Computed values

## orthorhombic sodium niobate (Pmn21)
r2SCAN results
heat of formation: -2.74 eV per atom
expt.: NaNbO3 (orthorhombic perovskite, Pbcm): formation enthalpy -2.692 eV/atom (powder, 298 K, oxide melt solution calorimetry with thermochemical cycle)

## rhombohedral K2UW3O12 (R-3m)
r²SCAN+U results
heat of formation: -2.47 eV per atom